compound & symmetry & system & theory & remark & result & observed \\
\hline
O4 Sc1 V1 & P2/c & holes & HSE06+SOC & - & thermopower at 300 K for a doping level of 1e+18 cm⁻³ 617 μV K⁻¹; thermopower at 300 K for a doping level of 1e+19 cm⁻³ 420 μV K⁻¹; thermopower at 300 K for a doping level of 1e+20 cm⁻³ 229 μV K⁻¹; thermopower at 300 K for a doping level of 1e+21 cm⁻³ 72 μV K⁻¹ & - \\
Li3 O8 P2 W1 & C2/m & - & r²SCAN+U & - & electron effective mass 3.20 mₑ & - \\
Nb4CoNi5Al2 & Amm2 & - & MACE-MPA-0 (machine-learned potential) & - & cell volume per atom 13.5 Å3/atom & - \\
C2H3N & P21/c & at 6 GPa & PET-OMAD-S+D3(BJ) (machine-learned potential) & without LO-TO splitting & maximum zone-center phonon frequency (no LO-TO splitting) 3048 cm-1 & C2H3N (P21/c) at ambient pressure: highest zone-centre phonon 3000 cm⁻¹ (81 K, infrared transmission) \\
Cu1 Pd14 Sb1 & Amm2 & - & r2SCAN & - & magnetic moment 0.14 Bohr magnetons per atom & - \\
F3 Ge1 Tl1 & P2_1/m & - & r²SCAN+rVV10 & - & electron effective mass along b 0.51 mₑ; conduction-band effective mass at 14° from the normal to the (001) plane 1.2 mₑ; me* (14° from [100]) 2.9 mₑ & - \\
Mg3Zn3S2Se4 & Cm & +2% uniaxial strain along [010] & r2SCAN & - & cell volume per atom 23.5 Å3/atom & - \\
Ge1 Ni1 O3 & R-3 & (01-12)-oriented surface, O-terminated, with O and NiGe beneath & r²SCAN+U & - & offset of occupied surface levels above the VB edge 0.32 eV; energy of the lowest unoccupied surface state below the CBM 0.27 eV; mean tensile surface stress (τ11 + τ22)/2 0.8 N/m & - \\
amorphous HfO2 covered by crystalline RuTa, with 2 O/nm² at the interface & - & - & r2SCAN & a learned potential made the glass; this method failed its lab check & gate electrode EWF 4.123 eV & - \\
Au1 Ba1 In2 & Cmcm & - & r2SCAN & - & calculated electronic band gap 0.00 eV & - \\
Au1 Bi2 Te1 & R-3m & - & r²SCAN+rVV10 & - & DOS at the Fermi level (SOC included) 0.55 per eV per atom & - \\
inverse perovskite Ba3GeO & Pnma & n-type conduction & HSE06+SOC & - & maximum PF/τ at 300 K with a Seebeck coefficient of at least 100 μV/K in magnitude 2.8 ×10¹⁰ W/(m K² s); maximum PF/τ at 600 K with a Seebeck coefficient of at least 100 μV/K in magnitude 15 ×10¹⁰ W/(m K² s) & - \\